{"compound": "Lu5Ru2O12", "space_group": "C2/m, No. 12", "method": "r2SCAN", "energy above hull [meV/atom]": 0.0, "cohesive energy [eV/atom]": 6.55, "density [g/cm³]": 8.98}
{"compound": "β-Mn3Al9Si", "method": "r2SCAN", "mean linear thermal expansion at 300 K [ppm/K]": 11.9, "mean linear thermal expansion from 300 to 1000 K [ppm/K]": 13.0, "fully quasi harmonic thermal expansion at 300 K [ppm/K]": 12.6, "electrons part of thermal expansion [ppm/K]": -0.1, "mean Gruneisen parameter at 300 K": 1.60, "thermal pressure at 300 K [MPa/K]": 4.1}
{"compound": "Ni6InSb", "space_group": "Pmm2, No. 25", "method": "r2SCAN", "shear modulus [GPa]": 62.2, "Young's modulus [GPa]": 168, "Poisson ratio": 0.35, "density [g/cm³]": 9.75, "hydrostatic bulk modulus [GPa]": 183, "universal anisotropy index": 0.31}
{"compound": "BeCd3S4", "space_group": "P-43m, No. 215", "method": "r2SCAN", "lowest optical phonon at the zone centre (negative if imaginary) [cm⁻¹]": 56.53, "mean electronic relative permittivity": 5.426, "long-wavelength refractive index (mean over directions)": 2.329, "birefringence (extraordinary less ordinary index)": 0.000}
{"compound": "FeGa2Se4", "space_group": "P-42m, No. 111", "method": "r2SCAN", "energy above hull [meV/atom]": 3, "cohesive energy [eV/atom]": 3.54, "density [g/cm³]": 5.00}
{"compound": "Y2ScPd3", "space_group": "P-3m1, No. 164", "method": "r2SCAN", "plasma frequency [eV]": 5.52, "rms Fermi velocity [×10⁵ m/s]": 6.34, "resistivity times mean free path [×10⁻¹⁶ Ω m²]": 10.6, "lowest plasma frequency [eV]": 5.28, "highest plasma frequency [eV]": 5.64, "resistivity times mean free path along best axis [×10⁻¹⁶ Ω m²]": 10.1}
{"compound": "CaLaPd6", "space_group": "P-6m2, No. 187", "method": "r2SCAN", "field gradient Vzz (Ca) [×10²¹ V/m²]": -0.02, "field gradient Vzz (La) [×10²¹ V/m²]": 2.27, "field gradient's asymmetry (La)": 0.00, "quadrupole coupling size (La) [MHz]": 11.3, "highest NQR line (La) [MHz]": 2.43}
{"compound": "Sc5AgGa2", "space_group": "I4/mcm", "method": "r2SCAN", "nearest neighbours (Ga–Ga) [Å]": 2.54, "nearest neighbours (Sc–Ga) [Å]": 2.80, "nearest neighbours (Sc–Ag) [Å]": 2.99}
{"compound": "melt-quenched amorphous La23.9Y10.6Al9.8O34N21.7", "method": "r²SCAN+rVV10", "remark": "a learned potential made the glass", "mean Born charge (Al) [e]": 2.48, "mean Born charge (La) [e]": 3.94, "mean Born charge (N) [e]": -3.11, "mean Born charge (O) [e]": -2.60, "mean Born charge (Y) [e]": 3.54}
{"compound": "HZn2BO4", "space_group": "P21, No. 4", "system": "Cu at the Zn position (site 2 of 2), substitution level 1/8", "method": "r²SCAN+rVV10", "remark": "doubtful: it relaxed to a cell whose proportions differ from the given one's by over 8%", "substitution energy [eV]": 2.36}
{"compound": "BaMgAs2", "space_group": "I4/mmm, No. 139", "method": "r²SCAN+rVV10", "unscreened plasma energy of free electrons [eV]": 3.86, "least unscreened plasma energy over polarisations [eV]": 0.11, "lowest plasmon [eV]": 2.02, "width of clear window above plasmon [eV]": 0.32, "sunlight absorbed by an opaque piece [%]": 52, "daylight through a 10 nm film [%]": 80}
{"compound": "CsRbTe", "space_group": "P4/nmm, No. 129", "system": "-3% biaxial strain parallel to (001)", "method": "PBEsol", "volume [Å³ per atom]": 51.5}
{"compound": "SnC14Si", "space_group": "R3m", "method": "PBEsol", "density of states within about 0.4 eV of the Fermi level [states/eV per atom]": 0.088}
{"compound": "C13H9N3O", "space_group": "Cc", "method": "r²SCAN+rVV10", "calculated band gap [eV]": 1.73}
{"compound": "Pd5SbTe", "space_group": "P4/mmm, No. 123", "method": "r2SCAN", "permittivity at 633 nm (ε1)": -5.8, "permittivity at 633 nm (ε2)": 11}
{"compound": "Mn2As", "space_group": "Pnma, No. 62", "method": "r2SCAN", "nearest neighbours (Mn–As) [Å]": 2.44}
{"compound": "NaScGa2I6", "space_group": "R3, No. 146", "method": "r²SCAN+rVV10", "field gradient Vzz (Na) [×10²¹ V/m²]": 0.056, "field gradient's asymmetry (Na)": 0.00, "quadrupole coupling size (Na) [MHz]": 0.142, "highest NQR line (Na) [MHz]": 0.071, "field gradient Vzz (Sc) [×10²¹ V/m²]": -0.054, "field gradient's asymmetry (Sc)": 0.00}
{"compound": "delafossite CuCrO2", "method": "rev-vdW-DF2", "spin moment of Cr [μB]": 2.30, "observed": "ordered moment = 2.8 μB (for Cr, give or take 0.2, the largest moment of an elliptical helix, at 5 K, by neutron diffraction, on a single crystal)"}
{"compound": "Ta3In", "space_group": "P4/mmm, No. 123", "method": "r²SCAN+rVV10", "bulk modulus [GPa]": 176}
{"compound": "La3SnO", "space_group": "C2/m, No. 12", "method": "r²SCAN+rVV10", "states at Fermi level with spin-orbit coupling [per eV per atom]": 0.62}
{"compound": "YFeIrGe2", "space_group": "I-4m2, No. 119", "system": "recoil-free γ-ray resonance absorption by iridium-193", "method": "r2SCAN", "isomer shift against Ir metal (Ir) [mm/s]": -0.30}
{"compound": "Cu2HgSiTe2S2", "space_group": "C2, No. 5", "system": "electrons in the conduction band", "method": "HSE06 + SOC", "highest power factor over relaxation time (with a coefficient of at least 100 microvolt per K, 300 K) [×10¹⁰ W/(m K² s)]": 1.6, "highest power factor over relaxation time (with a coefficient of at least 100 microvolt per K, 600 K) [×10¹⁰ W/(m K² s)]": 15}
{"compound": "CuAgAu2", "space_group": "P4/mmm, No. 123", "method": "r2SCAN", "remark": "metallic, and in good metals electrons carry most of the heat", "electronic thermal conductivity by Wiedemann Franz at 300 K [W/(m K)]": 250, "bulk over shear modulus": 4.96, "longitudinal sound speed [km/s]": 3.47, "transverse sound speed [km/s]": 1.38, "mean sound speed [km/s]": 1.57, "Debye temperature [K]": 185, "minimum lattice thermal conductivity [W/(m K)]": 0.55}
{"compound": "CrNbSe4", "space_group": "P2/m, No. 10", "method": "r²SCAN+rVV10", "net moment [μB per atom]": 0.00}
{"compound": "Ca5SiO4(AsO4)2", "space_group": "P212121", "method": "r²SCAN shifted to the HSE06 gap", "refractive index at long wavelengths": 1.69, "electronic permittivity": 2.87, "refractive index at 589 nm": 1.71, "birefringence at long wavelengths": 0.014, "birefringence at 589 nm": 0.014, "Abbe number": 57}
{"compound": "Sr2Ir3PtSn4", "space_group": "P-4m2", "method": "r2SCAN", "energy of formation [eV per atom]": -0.58}
{"compound": "Ba2CdTe2F2", "space_group": "P-4m2, No. 115", "method": "r²SCAN+rVV10", "mean Bader charge (Ba) [e]": 1.57, "mean Bader charge (Cd) [e]": 0.56, "mean Bader charge (Te) [e]": -0.99, "mean Bader charge (F) [e]": -0.86}
{"compound": "RbIO3", "space_group": "R3m", "system": "(11-20) surface, ending in O over RbIO", "method": "r2SCAN", "surface energy [J/m²]": 0.25}
{"compound": "MoSeS", "space_group": "P-3m1, No. 164", "method": "r²SCAN + SOC", "remark": "The undoped crystal's own electrons and holes change the coefficient by 10 μV/K or more up to 10¹⁹ per cm³ at 900 K, and the second set's often at heavier doping and lower temperature too. Those values hang on the gap, and on giving electrons and holes the same relaxation time. r2SCAN usually makes a gap too narrow. HSE06 gives these bands a gap of 1.29 eV", "undoped Seebeck coefficient (a, 600 K) [μV/K]": -57, "undoped Seebeck coefficient (a, 900 K) [μV/K]": -16, "undoped Seebeck coefficient (c, 600 K) [μV/K]": -705, "undoped Seebeck coefficient (c, 900 K) [μV/K]": -576}
{"compound": "ZnCr2O7", "space_group": "P21, No. 4", "method": "r2SCAN", "remark": "elastically unstable", "elastic constant (C11) [GPa]": 54.9, "elastic constant (C12) [GPa]": 6.2, "elastic constant (C13) [GPa]": 20.6, "elastic constant (C22) [GPa]": 8.3, "elastic constant (C23) [GPa]": 3.7, "elastic constant (C33) [GPa]": 27.2}
{"compound": "Zr3O2", "space_group": "R-3c, No. 167", "system": "Zr 3d core electrons, reference: zirconium, in space group 194", "method": "r2SCAN", "binding energy from the Fermi level [eV]": 179.52, "binding energy shift [eV]": 0.72, "initial state part of the shift [eV]": 0.56, "screening part of the shift [eV]": 0.16}
{"compound": "Li3PrBi2", "space_group": "P-3m1, No. 164", "system": "valence-band holes", "method": "HSE06", "Seebeck coefficient at 900 K (doping 1e+18 per cm³) [μV/K]": -1, "Seebeck coefficient at 900 K (doping 1e+19 per cm³) [μV/K]": 11, "Seebeck coefficient at 900 K (doping 1e+20 per cm³) [μV/K]": 91}